argutite (germanium dioxide) / DFT-PBE / C33: 502 GPa / C44: 130 GPa / C66: 224 GPa; vs lab value: C33 599.4 GPa (rutile structure, 298 K), C44 161.5 GPa (single crystal, ultrasonics), C66 258.4 GPa (rutile structure, 298 K)
Sc4PtNi2Ga intermetallic in R-3m / DFT-PBEsol / C33: 190.0 GPa / C44: 40.29 GPa / ν_VRH: 0.330 / polycrystalline longitudinal sound velocity: 5.032 km s⁻¹ / shear sound speed (polycrystalline): 2.537 km s⁻¹ / Debye temperature (elastic): 332.1 K
HfZr2SiO8 in I-42m / DFT-PBEsol / C33: 356.4 GPa / C44: 13.46 GPa / ω_max(Γ) of the simulation cell: 828.5 cm^-1 / Zr3SiO8–Hf3SiO8 mixing energy (I-42m endmembers as reference): -0.975 meV atom⁻¹ / ν_VRH: 0.402
CsClF in I4/mmm / DFT-PBEsol / C33: 51.67 GPa / C44: 5.11 GPa / ν_VRH: 0.321 / polycrystalline longitudinal sound velocity: 2.881 km s⁻¹ / shear sound speed (polycrystalline): 1.478 km s⁻¹ / Debye temperature (elastic): 162.6 K
TaTiSiC3 in P3m1 / DFT-PBEsol / C33: 353.5 GPa / C44: 34.07 GPa / ν_VRH: 0.350 / polycrystalline longitudinal sound velocity: 6.564 km s⁻¹ / shear sound speed (polycrystalline): 3.154 km s⁻¹ / Debye temperature (elastic): 457.0 K
AlTiTa intermetallic in P4/nmm / DFT-PBEsol / C33: 189.5 GPa / C44: 79.10 GPa / Drude plasma energy ħω_p averaged over directions: 4.580 eV / basal-plane Drude plasma energy ħω_p: 5.426 eV / bare c-axis plasma frequency ωp,c: 2.011 eV / direction-averaged ρλ: 9.175 10⁻¹⁶ Ω m²
Sr3Sc2O5Te in P4/mmm / DFT-PBEsol / C33: 110.3 GPa / C44: 40.96 GPa / ν_VRH: 0.272 / polycrystalline longitudinal sound velocity: 5.517 km s⁻¹ / shear sound speed (polycrystalline): 3.090 km s⁻¹ / Debye temperature (elastic): 398.9 K
zirconium palladium phosphide ZrPd2P2 in P-3m1 / DFT-PBEsol / C33: 223.8 GPa / C44: 75.39 GPa / Drude plasma energy ħω_p averaged over directions: 5.719 eV / basal-plane Drude plasma energy ħω_p: 5.465 eV / bare c-axis plasma frequency ωp,c: 6.197 eV / direction-averaged ρλ: 8.983 10⁻¹⁶ Ω m²
Ra2AsI in R-3m / DFT-PBEsol / C33: 34.57 GPa / C44: 15.36 GPa / ν_VRH: 0.280 / polycrystalline longitudinal sound velocity: 2.605 km s⁻¹ / shear sound speed (polycrystalline): 1.440 km s⁻¹ / Debye temperature (elastic): 135.4 K
Ti2MnRh2CuGa2 in P-4m2 / DFT-PBEsol / C33: 266.3 GPa / C44: 110.0 GPa / ν_VRH: 0.312 / polycrystalline longitudinal sound velocity: 5.987 km s⁻¹ / shear sound speed (polycrystalline): 3.129 km s⁻¹ / Debye temperature (elastic): 440.4 K
AlGeTe3 in P-31m / rVV10 / C33: 32.50 GPa / C44: 6.29 GPa / ν_VRH: 0.286
L12 ZrRh3 in Pm-3m / vdW-DF-cx / C33: 352 GPa / C44: 159 GPa / C66: 159 GPa
magnesium lanthanum copper phosphide MgLaCuP2 in P3m1 / PBEsol+D3(BJ) / C33: 150.9 GPa / C44: 45.23 GPa / ν_VRH: 0.271 / polycrystalline longitudinal sound velocity: 5.633 km s⁻¹ / shear sound speed (polycrystalline): 3.158 km s⁻¹ / Debye temperature (elastic): 389.1 K
magnesium lutetium hafnium oxide MgLu2HfO6 in R-3 / DFT-r2SCAN / C33: 144.9 GPa / C44: 51.96 GPa / ν_VRH: 0.249 / polycrystalline longitudinal sound velocity: 5.157 km s⁻¹ / shear sound speed (polycrystalline): 2.982 km s⁻¹ / Debye temperature (elastic): 425.9 K
Ga3AlN3P in P3m1 / DFT-PBEsol / C33: 297.9 GPa / C44: 66.20 GPa / ν_VRH: 0.271 / empirically estimated Vickers hardness: 11.95 GPa / polycrystalline longitudinal sound velocity: 7.148 km s⁻¹ / shear sound speed (polycrystalline): 4.008 km s⁻¹
Sc2Zr2Ag in I4/mmm / DFT-PBEsol / C33: 110.2 GPa / C44: 51.58 GPa / Drude plasma energy ħω_p averaged over directions: 3.744 eV / basal-plane Drude plasma energy ħω_p: 4.008 eV / bare c-axis plasma frequency ωp,c: 3.150 eV / direction-averaged ρλ: 11.20 10⁻¹⁶ Ω m²